Debye temperature: theory against experiment

### Pd2ZrIn (Fm-3m)
| source | value | notes |
|---|---|---|
| PET-OMAD-S (machine-learned potential) | 247.1 K | calculated |
| SevenNet-l3i5 (machine-learned potential) | 215.3 K | calculated |
| r²SCAN | 253.8 K | calculated |
| WC | 264.1 K | calculated |
| GGA-PBEsol | 253.6 K | calculated |
| measured | 221 K | polycrystal, calorimetric, T^3 term of low-temperature heat capacity in 5 kOe |

### SrAgSb (P63/mmc)
| source | value | notes |
|---|---|---|
| r2SCAN+rVV10 | 246 K | calculated |
| measured | 243 K | polycrystal, from elastic constants, from room-temperature ultrasonic sound velocities |

### CuAu-type LiBi
| source | value | notes |
|---|---|---|
| vdW-DF | 135.4 K | calculated |
| GGA-PBEsol | 157.6 K | calculated |
| PET-OMAD-S (machine-learned potential) | 163.1 K | calculated |
| SevenNet-0 (machine-learned potential) | 126.3 K | calculated |
| r²SCAN | 156.8 K | calculated |
| PET-MAD-S 1.6 (machine-learned potential) | 144.8 K | calculated |
| PET-OMat-S (machine-learned potential) | 121 K | calculated |
| measured | 133 K | calorimetric, T^3 term of low-temperature heat capacity in 1 kOe |